Computed values

Task: estimate the r2SCAN with HSE06 band edges result for a B vacancy in B2BeNa2O5 (C2/c, no. 15).
Answer: charge-state transition level (-2/-1) referenced to the VBM 4.19 eV, charge-state transition level (-2/-1) under the CBM 2.57 eV, charge-state transition level (-3/-2) referenced to the VBM 4.94 eV and charge-state transition level (-3/-2) under the CBM 1.82 eV

Task: estimate the HSE result for vacancy-ordered double perovskite Cl6Cs2Ti.
Answer: calculated lowest direct bandgap 3.59 eV and calculated fundamental gap including spin–orbit effects 3.55 eV
As measured, Cl6Cs2Ti (Fm-3m) has an optical gap of 2.54 eV (film, optical absorption onset).

Q: What does SG4 give for intermetallic LaPt3Al2 (P6/mmm, no. 191)?
A: The average volume per atom is 17.8 Å^3/atom.

Q: What does r²SCAN give for O4Pr4Se3 (Amm2, no. 38) (remark: signs depend on the cell's orientation)?
A: The lattice contribution to the linear electro-optic coefficient r51 is 4.15 pm/V, the lattice contribution to the linear electro-optic coefficient r13 is 5.74 pm/V, the lattice contribution to the linear electro-optic coefficient r33 is 0.75 pm/V, the lattice contribution to the linear electro-optic coefficient r23 is -0.09 pm/V and the lattice contribution to the linear electro-optic coefficient r42 is 0.08 pm/V.

Task: estimate the r²SCAN result for the lithium tantalum oxide LiTaO3 (P4mm, no. 99).
Answer: modulus of elasticity in shear 77.3 GPa, elastic modulus (E) 199 GPa, Poisson's ratio 0.29, ρ_calc 6.35 g/cm3, bulk modulus −V(∂P/∂V) 154 GPa and universal anisotropy 1.1
Experimentally, LiTaO3 (R3c) has a Young's modulus of 200 GPa (approximate value) and a bulk modulus of 125.9 GPa (single crystal, 298 K, constant E, Reuss value from measured single-crystal elastic constants). Experimentally, LiTaO3 (trigonal, R3c) has a shear modulus of 92.02 GPa (298 K, Hill average of single-crystal elastic constants), a Poisson's ratio of 0.207 (298 K, Hill average of measured adiabatic single-crystal elastic constants) and a density of 7.45 g/cm³ (single crystal, 298 K).

Task: estimate the r²SCAN result for RbAgCrO4 (P31c).
Answer: electron density-of-states effective mass 26 m0, effective conduction band density of states (300 K) 3.3e+21 cm^-3, energy distance from the lowest conduction band to the next 0.00 eV, hole mass 5.0 m0, hole DOS mass m_dh 23 m0 and effective DOS N_v (T = 300 K) 2.7e+21 cm^-3

Q: What does r2SCAN+rVV10 give for intermetallic Zr6Mn7 (C2/m, no. 12)?
A: The E_f is -0.11 eV per atom.

Q: What does r²SCAN give for Li2O4W(IV)?
A: The B_0 is 79 GPa.

Q: What does r²SCAN give for LiS3TeTl (Cmcm, no. 63)?
A: The small-sphere absorption in water over the 400–700 nm range is 9.7 μm²/μm³ and the small-sphere absorption in water over the 700–1350 nm range is 4.4 μm²/μm³.

Q: What does r²SCAN give for Ca2Ta2O6F (Fd-3m)?
A: The average volume per atom is 12.5 Å^3/atom.
As measured, it has a volume of 12.86 Å³/atom (diffraction).

Q: What does r²SCAN give for Sr2Pd4AgSn3 (P-4m2)?
A: The average volume per atom is 22.9 Å^3/atom.

Task: estimate the r²SCAN result for ReMoB2 (I-4m2) (1 + 1 superlattice).
Answer: mean density of states in a window of roughly ±0.4 eV centred on E_F 0.421 states/eV per atom

Q: What does r²SCAN give for the (101) surface of barium ruthenium oxide Ba3RuO7 (P4/mbm, no. 127) (top layer BaO, then O)?
A: The azimuthally averaged tensile surface stress is 0.6 N/m.

Task: estimate the r²SCAN result for the lanthanum iridium aluminum boride LaIr2AlB (Cmcm, no. 63).
Answer: average volume per atom 17.3 Å^3/atom

Task: estimate the r2SCAN+rVV10 result for a PbTiO3(100) (P4mm)/ZnTe(110) (F-43m) stack.
Answer: ideal work of separation (W_sep) 0.51 J/m^2, smallest cross-interface atomic separation 1.99 Å and interfacial dipole -0.51 eV

Q: What does r²SCAN give for the bismuth magnesium scandium oxide BiMg2ScO6 (R3, no. 146) (for T = 600 K)?
A: The third-order anharmonic force in classically sampled thermal configurations as a percent of the harmonic force is 21, the percentage contribution of four-phonon processes to the scattering of heat-carrying phonons is 5 and the Wigner coherence term as a percentage of total κ_L is 12.

Task: estimate the r2SCAN+rVV10 result for C13H7ClF3NO2S (P-1, no. 2).
Answer: modulus of the sulfur nuclear quadrupole coupling e²Qq/h 35.3 MHz, position of the highest-frequency peak in the sulfur NQR spectrum 20.0 MHz, Cl-site V_zz 35.1 ×10²¹ V/m², Cl-site field-gradient asymmetry parameter 0.14, modulus of the chlorine nuclear quadrupole coupling e²Qq/h 69.3 MHz and position of the highest-frequency peak in the chlorine NQR spectrum 34.7 MHz

Q: What does PBEsol with the coupling to phonons give for SnAsTe3 (R3m) (remark: relaxed again to a c axis 7% shorter than its try's)?
A: The electronic heat capacity coefficient γ_el is 10.03 mJ/(mol K²).

Task: estimate the r²SCAN result for MgPd9Bi2 (P4/mmm).
Answer: modulus of the bismuth nuclear quadrupole coupling e²Qq/h 36.5 MHz and position of the highest-frequency peak in the bismuth NQR spectrum 6.08 MHz

Q: What does r²SCAN give for intermetallic KAu3In4 (P4/mmm, no. 123)?
A: The imaginary part of the dielectric constant due to interband transitions at 0.5 eV is 51, the imaginary part of the dielectric constant due to interband transitions at 0.75 eV is 38, the imaginary part of the dielectric constant due to interband transitions at 1 eV is 39, the imaginary part of the dielectric constant due to interband transitions at 1.25 eV is 38, the imaginary part of the dielectric constant due to interband transitions at 1.5 eV is 31 and the imaginary part of the dielectric constant due to interband transitions at 2 eV is 16.

Q: What does r²SCAN give for intermetallic Sc2Co3Ir (R-3m, no. 166)?
A: The unsigned on-site spin magnetic moment (Sc, w/ SOC) is 0.30 μB, the unsigned on-site spin magnetic moment (Co, w/ SOC) is 1.75 μB, the unsigned on-site spin magnetic moment (Ir, w/ SOC) is 0.24 μB and the total m_s (with SOC) is 4.10 μB per formula unit.

Task: estimate the HSE result for the (101) surface of barium mercury sulfide Ba2HgS3 (Pnma, no. 62) (top layer Ba, then S, S and S, from the bulk band edges).
Answer: surface ionization potential 3.96 eV

Q: What does r²SCAN give for intermetallic Ca2PtAl3 (R-3m, no. 166)?
A: The worst-axis ρ_0λ is 15.0 ×10⁻¹⁶ Ω m².

Q: What does GGA-PBEsol give for alpha-cristobalite GeO2 (P41212, no. 92)?
A: The electron effective mass m* is 0.45 m0.